According to DFT (PBEsol), tetragonal Ga2InAs2Sb in No. 119 has a B_0 of 58 GPa.
At the DFT (PBE) level, niningerite (magnesium sulfide) shows a B_0 of 74 GPa. As measured, MgS (Fm-3m) has a bulk modulus of 78.9 GPa.
At the DFT (r2SCAN) level, cubic scandium trialuminide in No. 221 (in the RhAl3 lattice) shows a B_0 of 182 GPa. In the lab, unstrained ScAl3 (L12 ordered cubic, Pm-3m) shows a bulk modulus of 91.5 GPa (298 K).
At the DFT (r2SCAN) level, cubic MgPd in No. 221 (in the MgAu lattice) shows a B_0 of 60 GPa.
According to PET-OMAD-S (machine-learned potential), Ag in Fm-3m (at 6 GPa) has a B_0 of 138 GPa. Experiment gives Ag (fcc, Fm-3m) at ambient pressure a bulk modulus of 100.7 GPa.
At the DFT (r2SCAN) level, orthorhombic strontium orthosilicate in No. 70 (spin-unpolarized) shows a B_0 of 92 GPa.
At the PET-OMAD-S (machine-learned potential) level, orthorhombic AlB2P3 in No. 44 shows a B_0 of 128 GPa.
According to DFT (r2SCAN), PdSn2 in I4/mcm has a B_0 of 92 GPa.
At the PET-MAD-S 1.6 (machine-learned potential) level, monoclinic TaHfSi2 in No. 11 shows a B_0 of 172 GPa.
At the DFT (LDA) level, trigonal Ba3ZnCd2 in No. 164 shows a B_0 of 28 GPa.
At the DFT (PBEsol) level, cubic ordered Hf0.75Zr0.25N in No. 221 shows a B_0 of 286 GPa.
At the r2SCAN+D3(BJ) level, SrCaH4 in P4/mmm (1 + 1 superlattice) shows a B_0 of 41 GPa.
At the DFT (PBEsol) level, rhombohedral VWCS in No. 160 shows a B_0 of 215 GPa.
According to PET-OMAD-S (machine-learned potential), hexagonal Na2LiSb in No. 186 has a B_0 of 19 GPa.
At the PET-OMAD-S (machine-learned potential) level, monoclinic HgMg5S4Se2 in No. 8 shows a B_0 of 53 GPa.
According to PBE+D3(BJ), 2H-tin disulfide (biaxial ε_∥ = +1%, (0001) plane) has a B_0 of 35 GPa. As measured, unstrained SnS2 (P-3m1) has a bulk modulus of 27.9 GPa.
According to DFT (r2SCAN), V4Co2Ni3Si3 in C2 has a B_0 of 217 GPa.
According to PET-OMat-S (machine-learned potential), hexagonal TiMoN2 in No. 187 has a B_0 of 313 GPa.
At the DFT (PBEsol) level, delafossite copper aluminum oxide in No. 166 shows a B_0 of 182 GPa. When CuAlO2 (R-3m) is measured, the bulk modulus is 200 GPa (high-pressure X-ray diffraction).
At the PET-OMAD-S (machine-learned potential) level, AlInN2 in Cm shows a B_0 of 161 GPa.
At the PET-OMAD-S (machine-learned potential) level, cubic Zr3ScN4 in No. 221 shows a B_0 of 237 GPa.
According to DFT (LDA), rhombohedral Al2NP in No. 166 has a B_0 of 157 GPa.
According to DFT (r2SCAN), rhombohedral RuRh3ZnAl3 in No. 166 has a B_0 of 213 GPa.
According to DFT (r2SCAN), cubic TlReCl6 in No. 216 has a B_0 of 14 GPa.